First-principles data

Formula & System & Method & Calculated band gap by G0W0 to which the spectrum is moved [eV] & experimental value \\
\hline
spinel ZnSc2S4 & gap: G0W0, wavelength: 480, thickness: 500 & G0W0@r²SCAN & 2.05 & band gap = 2.1 eV (powder, 300 K, optical) \\